## Al$_{x}$Ga$_{1-x}$N (x = 0.5625)/In$_{0.0625}$Al$_{0.625}$Ga$_{0.3125}$N grown on GaN(0001)
HSE06 + SOC results
remark: this method failed a lab check: barrier for holes
valence band discontinuity ΔE$_{v}$ (positive if higher in the first layer): 0.070 eV

## CaLaAgF$_{6}$ [P3]
r²SCAN results
powder d$_{eff}$: 0.44 pm/V
maximum SHG coefficient d for parallel pump and harmonic polarizations: 0.62 pm/V
Miller's ratio: 0.090 pm/V

## CrNbVO$_{6}$ [P4$_{2}$nm]
r2SCAN+U shifted to the HSE06 gap results
ordinary index n$_{o}$ at 589 nm (E ⊥ c): 2.72
n (E ∥ c, λ = 589 nm): 2.78

## ZnInGaO$_{4}$ [Cmcm], valence-band holes
HSE06 + SOC results
S at carrier concentration 1e+18 cm⁻³ and T = 300 K: 689 uV/K
S at carrier concentration 1e+19 cm⁻³ and T = 300 K: 491 uV/K
S at carrier concentration 1e+20 cm⁻³ and T = 300 K: 299 uV/K
S at carrier concentration 1e+21 cm⁻³ and T = 300 K: 132 uV/K

## amorphous Zr51Pb49 oxide
r2SCAN+rVV10 results
remark: a learned potential made the glass
ρ: 6.69 g/cm3

## Ca2Rh2Zn15 [R-3m]
r²SCAN results
minimum Zn–Zn interatomic distance: 2.52 Å
shortest Rh–Zn bond length: 2.69 Å
shortest Ca–Rh bond length: 2.96 Å

## PbZr(PO$_{4}$)$_{2}$ [C2/m]
r²SCAN results
V/N: 14.2 Å^3/atom

## InGa2P2Sb [Imm2]
DD-PBE0 results
calculated minimum vertical band gap: 0.508 eV

## SrNi$_{2}$Ir [R-3m]
r2SCAN + SOC results
orbital contribution to the Ni magnetic moment with spins oriented along the a axis: 0.008 μ_B

## Ag$_{4}$Hg$_{3}$Sn$_{2}$Se$_{9}$ [P1], electrons as charge carriers
r2SCAN + SOC results
remark: The undoped crystal's own electrons and holes change the coefficient by 10 μV/K or more up to 10¹⁸ per cm³ at 900 K, and the second set's often at heavier doping and lower temperature too. Those values hang on the gap, and on giving electrons and holes the same relaxation time. r2SCAN usually makes a gap too narrow. HSE06 gives these bands a gap of 0.95 eV
S at carrier concentration 1e+18 cm⁻³ and T = 600 K: -341 uV/K
S at carrier concentration 1e+19 cm⁻³ and T = 600 K: -168 uV/K
S at carrier concentration 1e+20 cm⁻³ and T = 600 K: -57 uV/K

## Ba3YFe2O9 [P3m1]
r2SCAN+U and HSE06 results
highest electromechanical coupling k² in the thickness-shear mode: 0.3 %
maximum e$_{31}$,f of a clamped film: 0.45 C/m2
max. energy harvesting FoM: 0.64 GPa

## GaAl5As6 [Pmm2], -1.2% biaxial strain in the (001) plane
GGA-PBEsol results
first-shell Al bond distance (max.): 2.451 Å
ε$_{⊥}$ (normal to the (001) plane): 1.184 %

## Dy3ZrNi4B16 [I-4m2]
r²SCAN results
remark: 4f moments left out
net spin moment: 0.00 μ_B/atom

## Cs$_{3}$AcO$_{3}$ [Imma]
HSE06 results
calculated E$_{g}$: 2.45 eV

## Mg$_{5}$Se$_{4}$S [Immm]
r²SCAN results
low-frequency dielectric constant: 17.4

## HfZrMnCu [F-43m]
r²SCAN results
shear modulus of elasticity: 54.5 GPa
Young's modulus E: 146 GPa
Poisson's ratio: 0.34
mass density: 9.87 g/cm3
bulk modulus B: 152 GPa
universal anisotropy index (5G_V/G$_{R}$ + K$_{V}$/K$_{R}$ − 6): 0.04

## CsRb$_{3}$Zn$_{2}$F$_{9}$ [P-3m1]
HSE06 results
calculated E$_{g}$ (one spin channel): 7.03 eV

## Cd$_{3}$Mg$_{2}$S$_{4}$Te [R3m]
HSE06 results
conduction-band effective mass: 0.20 m_0

## Ni$_{2}$Ir [C2/m]
r²SCAN results
absolute local spin moment on Ir including SOC: 0.54 μ_B
total spin magnetization with SOC: 1.92 μB per formula unit

## YMg$_{4}$Pd$_{2}$ [P4$_{2}$/mnm]
r²SCAN results
electric field gradient (EFG) V$_{zz}$ at yttrium nuclei: -4.17 ×10²¹ V/m²
EFG asymmetry (Y): 0.33
electric field gradient (EFG) V$_{zz}$ at magnesium nuclei: 1.30 ×10²¹ V/m²
EFG asymmetry (Mg): 0.31
modulus of the magnesium nuclear quadrupole coupling e²Qq/h: 6.23 MHz
highest nuclear quadrupole resonance frequency of magnesium: 1.84 MHz

## Fm-3m Al(111)/P-3m1 Ta$_{2}$C(01-11) junction
r2SCAN+rVV10 results
work of separation W$_{sep}$: 3.02 J m-2
smallest cross-interface atomic separation: 2.25 Å
work function of the film minus that of the substrate: -0.52 eV

## ErCrCoSi$_{2}$ [P4/nmm], (113) surface plane
r²SCAN results
WF: 4.16 eV

## AgCd$_{2}$InS$_{4}$ [I-42m], electrons as charge carriers
r2SCAN + SOC results
maximum PF/τ at 300 K: 1.5 ×10¹⁰ W/(m K² s)
maximum PF/τ at 600 K: 4.2 ×10¹⁰ W/(m K² s)
maximum PF/τ at 900 K: 7.5 ×10¹⁰ W/(m K² s)

## Sc$_{2}$ZrN$_{3}$ [Immm]
GGA-PBEsol results
300 K nanowire resistivity for a square cross section 8 nm on a side: 21.0 micro-ohm cm

## ScTl$_{2}$InCl$_{6}$ [R3], [1-100] axis strained uniaxially by +3%
LC-ωPBE results
calculated minimum vertical band gap: 8.544 eV

## Pnma PtSi(011) on F-43m InP(110)
r2SCAN+rVV10 results
remark: this method failed a lab check: work of separation
work of separation W$_{sep}$: 1.52 J m-2

## BaFe$_{2}$P$_{2}$ [I4/mmm]
r²SCAN results
V/N: 19.3 Å^3/atom
measured: volume = 18.35 Å³/atom (diffraction)

## BaLa$_{2}$Cr$_{2}$O$_{7}$ [I4/mmm]
r2SCAN+U results
average phonon frequency of the Ba atoms: 119 cm-1
average phonon frequency of the La atoms: 139 cm-1
average phonon frequency of the Cr atoms: 316 cm-1
average phonon frequency of the O atoms: 388 cm-1

## Sr$_{2}$CoGe [R3m], [0001] axis strained uniaxially by +1%
HSE06 results
V/N: 31.0 Å^3/atom

## La$_{4}$SbTe$_{2}$S [P2/m]
PET-MAD-S 1.6 (machine-learned potential) results
V/N: 32.0 Å^3/atom

## GdYb$_{2}$VO$_{6}$ [C2/m]
r2SCAN+U results
magnetization: 0.64 T
Fermi-level spin polarization: 100 %

## Fr$_{2}$AuAs [Cmcm]
r2SCAN+rVV10 results
V/N: 37.4 Å^3/atom